Calculated properties

According to DD-RSH-CAM, CsBeCl₃ (Cmc2₁) has a calculated band gap of 9.20 eV.
According to HSE, wurtz-kesterite Ag₂ZnSiS₄ has a calculated band gap of 2.96 eV. In experiments on it, the band gap is 3.28 eV (monoclinic, direct).
At the r²SCAN level, YGa₃Si (C2/m) shows a calculated band gap of 0.00 eV.
At the r²SCAN level, LaMgPtGe2 (I-4m2) shows a calculated band gap of 0.00 eV.
According to HSE, BaPt₄Cd (F4̄3m) (+1% isotropic strain within the (001) plane) has a calculated band gap of 0.00 eV.
At the HSE level, Mg2MnCr3S8 (R-3m) shows a calculated band gap of 0.00 eV.
At the HSE level, CsTlGeBr2Cl2 (I4mm) shows a calculated band gap of 2.16 eV.
At the HSE level, Rb₃TiF₇ (P4/mbm) shows a calculated band gap of 5.28 eV.
According to HSE, KCu₃S₂ (C2/m) has a calculated band gap of 1.56 eV. In experiments on it, the band gap is 1.46 eV (powder, UV-vis absorption).
According to HSE, Tl₂NiPu₃O₁₂ (C2/m) has a calculated band gap of 2.13 eV.
At the r²SCAN+rVV10 level, Mg₂MoSe₃ (P1) shows a calculated band gap of 1.45 eV.
At the r²SCAN level, β-gold monoselenide shows a calculated band gap of 0.00 eV. Experimentally, it has a band gap of 0.6 eV (α, bulk).
At the r²SCAN level, CuVF₆ (I4/mmm) shows a calculated band gap of 0.25 eV.
At the HSE level, Fr2LiPuI6 (Fm-3m) shows a calculated band gap of 2.92 eV.
According to GGA-PBEsol, wurtzite gallium arsenide (P6₃mc) has a calculated band gap of 0.44 eV. Experiment gives GaAs (phase not stated) a band gap of 1.43 eV (near room temperature).
According to r²SCAN, TcFeRuSi (F-43m) has a calculated band gap of 0.00 eV.